Computed values

crystal	symmetry	theory	volume [Å³ per atom]	expt.
Pt	Fm-3m, cubic	r2SCAN+rVV10	15.2	volume 15.09 Å³/atom (diffraction)